r2SCAN+U gives Cs2Cr(SO4)2·6H2O (P2_1/c, No. 14) a sulfur 3p occupation number per atom of 1.2, a centre of gravity of the occupied S 3p states with respect to the top of the valence band of -8.65 eV, an oxygen 2p occupation number per atom of 4.9 and a centre of gravity of the occupied O 2p states with respect to the top of the valence band of -6.00 eV.
r2SCAN gives CrF3 (R-3c, No. 167) a cell volume per atom of 11.7 Å^3/atom.
HSE06 with r2SCAN's spin-orbit shift predicts that 1L-TiNBr/1L-SnS (remark: unreliable, as it has next to no gap) has a calculated band gap E_g of the bottom layer of 2.126 eV and a calculated band gap E_g of the top layer of 1.597 eV.
PET-OMat-S (machine-learned potential) gives NbRbTe3 (Cmc2_1, No. 36) (remark: without LO-TO splitting) a highest Γ-point phonon frequency of 233 1/cm.
r2SCAN+rVV10 gives K2Pa2USe6 (C2/m) a Bader volume averaged over K sites of 22.1 Å^3, a Bader volume averaged over Pa sites of 22.4 Å^3, a Bader volume averaged over U sites of 22.6 Å^3 and a Bader volume averaged over Se sites of 39.1 Å^3.
PBEsol predicts that MgLaAg2 (R-3m) has a DOS near E_F (about ±0.2 eV) of 0.775 states/eV per atom, an average v_F of 4.559 10⁵ m/s, a modulus of rigidity (Hill average) of 22.51 GPa, an E_Hill of 59.93 GPa, an elastic tensor component C11 of 101.0 GPa and an elastic tensor component C12 of 48.00 GPa.
r2SCAN gives Sc3Zr3TiN8 (R-3m) an interband ε_2 at 3 eV of 9.6 and an interband ε_2 at 5 eV of 8.0.
r2SCAN gives ZnPdNiSc (F-43m, No. 216) a Bader volume averaged over Sc sites of 9.9 Å^3, a Bader volume averaged over Ni sites of 15.6 Å^3, a Bader volume averaged over Pd sites of 19.6 Å^3 and a Bader volume averaged over Zn sites of 13.4 Å^3.
r2SCAN gives Pt7ZrGe2 (I4/mmm, No. 139) an unscreened plasma frequency of 4.20 eV, an RMS Fermi velocity of 6.64 ×10⁵ m/s, a product of electrical resistivity ρ and carrier mean free path λ of 19.9 ×10⁻¹⁶ Ω m², a minimum plasma frequency of 3.80 eV, a maximum plasma frequency of 4.39 eV and an electrical resistivity times electron mean free path (ρ·λ) for transport along the best axis of 18.9 ×10⁻¹⁶ Ω m².
PET-OMat-S (machine-learned potential) predicts that Sc2Y2Se3S (Pm, No. 6) ((001) in-plane biaxial strain of -2%) has an energy difference ΔE with respect to the unstrained lattice of 6.852 meV atom⁻¹ and an average in-plane stress (tensile positive) of -2.491 GPa.
r2SCAN predicts that ZnPd2Mg3Y3 (P-62m, No. 189) has an elastic stiffness constant C11 of 91.2 GPa, an elastic stiffness constant C12 of 46.9 GPa, an elastic stiffness constant C13 of 66.0 GPa, an elastic stiffness constant C33 of 83.7 GPa and an elastic stiffness constant C44 of 38.3 GPa.
r2SCAN predicts that SnB2S4 (P2_1/c, No. 14) has a bulk modulus divided by modulus of rigidity of 1.67, a longitudinal sound velocity of 4.50 km s⁻¹, a transverse wave speed c_T of 2.59 km s⁻¹, a mean acoustic wave velocity of 2.88 km s⁻¹, a Debye temp. of 322 K and a κ_L,min of 0.76 W/mK.
HSE06 predicts that the (121) facet of SnCaO3 (Imma, No. 74) (terminated by 2 O, with O beneath, from the bulk band edges) has a valence band maximum below the vacuum level of 7.56 eV. When SnCaO3 (Pnma) is measured, the surface ionisation energy is 8.305 eV (film, 12 nm, in situ UPS).
r2SCAN predicts that Ga2Ta2Zr (P4/mbm, No. 127) has a g(E_F) of 0.54 per eV per atom.
r2SCAN predicts that rippite (NbKSi2O7) has a band gap pressure coefficient of 5.2 meV/GPa, a calculated band-gap deformation potential dE_g/d ln V of -0.49 eV, a calculated V(∂E_g^dir/∂V) of -0.07 eV and a bulk modulus of elasticity of 94.5 GPa.
r2SCAN+rVV10 with HSE06 band edges predicts that a F substitutional on S (FS) in MoW2Se2S4 (P-6m2, No. 187) (Wyck. 2h, x/a = 1/3, y/b = 2/3, z/c = 0.41) has a (0/-1) defect level above the top of the valence band of 1.42 eV and a (0/-1) defect level below the bottom of the conduction band of 0.06 eV.